ordered Cd0.2Zn0.8S (R3m, rhombohedral) was studied in r2SCAN, where its theoretical band gap equals 2.09 eV. Measurements on Cd0.2Zn0.8S (alloy, F-43m) find a band gap of 3.25 eV (film, 190 nm, optical absorption). Within GW (G₀W₀@r²SCAN), VInO4-V is found to have a theoretical band gap of 2.96 eV. Within HSE06, Sn2BaAs2 (R-3m, rhombohedral) is found to have a theoretical band gap of 0.00 eV. Within GW (G₀W₀@r²SCAN), C13H12N2O2 (P-1, triclinic) is found to have a theoretical band gap of 5.19 eV.